Calculated properties

Experiment gives CsNO3 (P31) a volume of 17.70 Å³/atom (diffraction). Within r2SCAN+rVV10, CsNO3 (Pnma) is found to have a volume of 17.7 Å^3/atom.
rhombohedral ordered In0.2Ga0.8Sb (R3m, no. 160) ((0001)-plane biaxial strain: +1.2%) was studied in PBE0, where its volume equals 30.6 Å^3/atom.